Task: estimate the r²SCAN result for intermetallic La5Fe2Ag (I4/mcm, #140).
Answer: mean Bader charge (La) 0.85 e, mean Bader charge (Fe) -1.34 e and mean Bader charge (Ag) -1.56 e

Task: estimate the MACE-MPA-0 (machine-learned potential) result for Ge2C(100) surface (I-4m2, #119) (5.2 Å film).
Answer: surface energy 1.06 J/m2

Q: What does r2SCAN+rVV10 with HSE06 band edges give for Al replacing Mg (Al_Mg) in magnesium cadmium telluride MgCd4Te5 (I-4m2, #119) (in the growth that favours it most)?
A: The formation energy with Fermi level at valence band top (charge +1) is -1.01 eV, the formation energy with Fermi level at valence band top (charge 0) is 0.83 eV and the formation energy with Fermi level at valence band top (charge -1) is 3.44 eV.

Q: What does r²SCAN give for the sodium gold germanide Na3AuGe4 (Pmmn, #59)?
A: The volume is 23.6 Å³/atom.

Q: What does PBEsol give for the silver indium gallium oxide Ag2InGaO4 (P2/c, #13) (2 + 2 superlattice)?
A: The volume is 13.2 Å³/atom.

Task: estimate the r²SCAN result for Ge (Fm-3m) (no spin).
Answer: density 6.32 g/cm³, cohesive energy 3.29 eV/atom and states at Fermi level 0.43 per eV per atom
Experiment gives Ge (Fd-3m) a cohesive energy of 372 kJ/mol, or 3.86 eV per atom (0 K). Experiment gives Ge (phase not stated) a density of 5.33 g/cm³ (77 K).

Task: estimate the HSE06 result for the (001) surface of gallium aluminum antimonide Ga2AlSb3 (I-4m2, #119) (outermost layer a half layer of Ga, subsurface Sb and Ga, from the bulk band edges).
Answer: surface ionization energy 4.68 eV

Task: estimate the r2SCAN+rVV10 result for Pm-3m TmAu(110) on Ia-3 Gd2O3(110).
Answer: shortest distance across 2.11 Å and interface dipole 2.20 eV

Q: What does r2SCAN+rVV10 give for PrSF(001) [P4/nmm] with a Ni(100) [Fm-3m] overlayer (remark: this method failed a lab check: work of separation)?
A: The work of separation is 2.12 J/m².

Q: What does r2SCAN+rVV10 give for TlAcTe2 (R-3m)?
A: The mean Bader basin volume (Tl) is 33.5 Å³, the mean Bader basin volume (Ac) is 27.8 Å³ and the mean Bader basin volume (Te) is 48.8 Å³.

Q: What does r²SCAN give for intermetallic V2CrGa (Ama2, #40)?
A: The site moments (Cr) is 2.44 μB.

Task: estimate the r²SCAN result for intermetallic Pd6Zn5 (Immm, #71).
Answer: plasma frequency 5.30 eV, rms Fermi velocity 8.99 ×10⁵ m/s, resistivity times mean free path 17.2 ×10⁻¹⁶ Ω m², lowest plasma frequency 5.05 eV, highest plasma frequency 5.52 eV and resistivity times mean free path along best axis 16.7 ×10⁻¹⁶ Ω m²

Task: estimate the r2SCAN shifted to the HSE06 gap result for the sodium lithium cadmium chloride Na3Li3CdCl8 (R-3m, #166).
Answer: refractive index at long wavelengths 1.67, electronic permittivity 2.80, refractive index at 589 nm 1.69, birefringence at long wavelengths 0.007, birefringence at 589 nm 0.008 and Abbe number 46

Task: estimate the optB86b-vdW result for I4BrCl (C2, #5).
Answer: mean electron mass 0.92 m_e

Task: estimate the HSE06 + SOC result for mobile electrons in Zr(H2PO4)(PO4)·2H2O (P21, #4) (remark: The electrons are so heavy that they may hop rather than move in bands, which the calculation assumes).
Answer: highest power factor over relaxation time (300 K) 7.7 ×10¹⁰ W/(m K² s), highest power factor over relaxation time (600 K) 14 ×10¹⁰ W/(m K² s) and highest power factor over relaxation time (900 K) 17 ×10¹⁰ W/(m K² s)

Q: What does r2SCAN+rVV10 give for gold diantimonide (P-3m1, #164)?
A: The volume is 24.5 Å³/atom.
When AuSb2 (Fm-3m) is measured, the volume is 24.57 Å³/atom (diffraction).

Task: estimate the r²SCAN result for the calcium iridium silicide CaIr2Si2 (I4/mmm, #139).
Answer: plasma energy (a) 4.2 eV and plasma energy (c) 5.2 eV

Q: What does r2SCAN+rVV10 give for intermetallic TaTiCoRu5 (Pm, #6)?
A: The calculated band gap is 0.00 eV.

Q: What does r²SCAN give for intermetallic Zr7Pt3 (P63mc, #186)?
A: The states at the Fermi level is 1.04 per eV per atom.

Task: estimate the r2SCAN+rVV10 result for the cesium copper uranium selenide CsCuUSe3 (Cmcm, #63).
Answer: quadrupole coupling size (Cu) 3.09 MHz and highest NQR line (Cu) 1.60 MHz

Task: estimate the r2SCAN+rVV10 shifted to the HSE06 gap result for the silver uranium bromide AgUBr6 (P-31m, #162).
Answer: refractive index at long wavelengths 2.09, electronic permittivity 4.35, refractive index at 589 nm 2.31, birefringence at long wavelengths 0.132, birefringence at 589 nm 0.313 and onset of direct absorption at 1 per μm 2.26 eV

Task: estimate the r²SCAN result for glassy Fe0.79P0.21 (remark: a learned potential made the glass).
Answer: density 7.109 g/cm³, mean coordination 12.249, mean bond length 2.566 Å and formation energy -0.113 eV/atom

Q: What does r2SCAN+rVV10 give for Cs4As2O5 (Cm)?
A: The mean Bader basin volume (Cs) is 34.8 Å³, the mean Bader basin volume (As) is 22.6 Å³ and the mean Bader basin volume (O) is 16.9 Å³.

Q: What does r²SCAN give for intermetallic LaRhGa3 (Cmcm, #63)?
A: The electrons per atom (filled shells, La 5d) is 2.1, the band centre from the Fermi level (filled shells, La 5d) is -2.48 eV, the electrons per atom (filled shells, La 4f) is 0.2, the band centre from the Fermi level (filled shells, La 4f) is -1.72 eV, the electrons per atom (filled shells, Rh 4d) is 8.4 and the band centre from the Fermi level (filled shells, Rh 4d) is -2.42 eV.

Q: What does r2SCAN+U give for CuHgPdO4 (Imma)?
A: The Curie Weiss temperature is -6.9 K.

Q: What does r²SCAN give for intermetallic Co3Ga (I4/mmm, #139)?
A: The net moment is 1.24 μB/atom.

Task: estimate the LAK result for RbCdClBr2 (P21/m, #11).
Answer: calculated smallest direct gap 3.895 eV

Task: estimate the r²SCAN result for lautite (CuAsS) (Pnma).
Answer: mean phonon frequency 190 cm-1, Debye temperature of the mean phonon frequency 364 K, widest phonon gap 28 cm-1, zero point energy 35.3 meV/atom and isochoric specific heat at 298 K 0.403 J/(g K)

Task: estimate the r²SCAN result for Fe3Pt (Fm-3m).
Answer: net moment 2.35 μB/atom
Measurements on Fe0.75Pt0.25 (Pm-3m) find a saturation moment per atom of 2.15 μB.

Task: estimate the PBEsol+DMFT result for FeCo2NiPd (P1).
Answer: largest lasting moment of a d shell in the paramagnet 2.240 μB and largest instantaneous moment of a d shell 2.603 μB

Q: What does HSE06 give for the (010) surface of scandium nickel germanide ScNiGe (Pnma, #62) (4.0 Å film)?
A: The calculated band gap is 0.34 eV.

Q: What does r2SCAN+U give for CuAs2O6 (C2/c)?
A: The energy above hull is 30 meV/atom and the density is 4.48 g/cm³.